LDA predicts that Mo2S7SeV2 (Pm, monoclinic) (under uniaxial strain of -2% in the [001] direction) has a net spin moment of 0.00 Bohr magnetons per atom.
r²SCAN predicts that C2NbV (I4_1/amd, tetragonal) (non-spin-polarized) has a calculated bandgap energy of 0.00 eV.
GGA-PBEsol predicts that BaCu2Se2 (I4/mmm, tetragonal) has a calculated E_g (direct) of 0.276 eV. In experiments on BaCu2Se2 (Pnma), the band gap is 1.8 eV (powder, 295 K, diffuse reflectance).
r²SCAN gives dipotassium tritelluride (Immm, orthorhombic) a calculated E_g^dir of 0.90 eV.
r²SCAN gives CaMnSi (P4/nmm) a heat of formation of -0.52 eV per atom.
r2SCAN+rVV10 predicts that HfNbSe4 (R3m, rhombohedral) (remark: the magnetic order is undecided) has a maximum local moment m_max of 0.59 Bohr magnetons, a saturation magnetisation μ_0M_s of 0.07 T, a Fermi-level spin polarization magnitude of 68 % and an energy by which FM order is favored over the best competing order of 0.0 meV per magnetic atom.
r²SCAN predicts that TlPt2O4 (P-1) has a volume per atom of 12.9 Å^3/atom.
r2SCAN+rVV10 gives SrAc2Te7 (Cmmm) a minimum plasma energy over polarizations of 0.36 eV, a flat-surface absorptance averaged over the solar spectrum of 46 %, a localized surface plasmon resonance quality factor −ε_1/ε_2 at 555 nm of 0.63, a power reflection coefficient at 555 nm of 62 % and a difference in reflectivity between polarization directions at a wavelength of 555 nm of 59 points.
r2SCAN predicts that Si, doped with 10^19.5 cm⁻³ Ga, grown at 700 °C has a log₁₀ of the hole density in cm⁻³ of 19.50, an acceptor ionization energy of 0.0398 eV and a supersaturation in energy terms of -0.0650 eV.
GGA-PBE predicts that a (11-20)-oriented surface of BiNiPdSb (P3m1, trigonal) (8.3 Å thick film) has an average distance from each atom to its closest neighbor of 2.599 Å, an extent of the slab's atomic coordinates along the surface normal of 6.425 Å and a minimum interatomic distance of 2.518 Å.
PET-OMAD-S (machine-learned potential) gives Cl3HLi4 (Pm-3m, cubic) (remark: doubtful: the cell and its end members may not have kept one structure) a mixing energy relative to LiCl and LiH in the Fm-3m structure of 75.83 meV/atom.
GGA-PBE gives MgO2Zn (P-4m2, tetragonal) an electron effective mass of 0.24 mₑ.
r2SCAN+U predicts that Ca4Mn3O10 (Pbca, orthorhombic) has a density ρ of 4.37 g/cc and an E_compound − E_competing phases of 7 meV/atom.
GGA-PBEsol gives tetragonal lead(II) titanate (-3% (001) biaxial strain, out-of-plane dimension fixed) an average distance from each atom to its closest neighbor of 1.974 Å, a shortest center-to-vertex distance in the O coordination polyhedron of 1.777 Å and a maximum distance from O to its first-shell neighbors of 1.915 Å.
r2SCAN+rVV10 predicts that vacancy-ordered double perovskite Rb2HfBr6 (Fm-3m) has a density ρ of 4.66 g/cc, an E_compound − E_competing phases of -83 meV/atom and a cohesive energy (E_coh) of 3.78 eV per atom.
GGA-PBE predicts that BIrLa (I4_1md, tetragonal) has a volume per atom of 18.2 Å^3/atom.
r²SCAN predicts that Cs4MoO5 (C2, monoclinic) has a density ρ of 5.00 g/cc, an E_compound − E_competing phases of 12 meV/atom and a cohesive energy (E_coh) of 4.23 eV per atom.
HSE predicts that CsGeI3 (R3m) has a heat of formation of -0.90 eV per atom.
r²SCAN gives cesium manganese triiodide (P6_3/mmc, hexagonal) a volume per atom of 41.2 Å^3/atom. In the lab, it shows a volume of 40.42 Å³/atom (diffraction).
r2SCAN+rVV10 predicts that gadolinium oxide hydroxide (Pmn2_1, orthorhombic) has a density ρ of 6.56 g/cc, an E_compound − E_competing phases of 62 meV/atom and a cohesive energy (E_coh) of 5.85 eV per atom.
r2SCAN with the coupling to phonons gives C4Mo2ScZr (P-3m1, trigonal) an electronic heat capacity coefficient γ_el (r2SCAN functional) of 13.59 mJ/(mol K²).
r2SCAN+U ΔSCF, scaled to measurement predicts that AlK4NaS4 (I222, orthorhombic) has a predicted lowest 4f → 5d excitation energy of Eu²⁺ of 2.25 eV.
GGA-PBE predicts that BiSbYb (Cmcm, orthorhombic) has a net spin moment of 0.00 Bohr magnetons per atom.
AM05 gives AsKZn (P-6m2, hexagonal) an electron effective mass of 0.05 mₑ.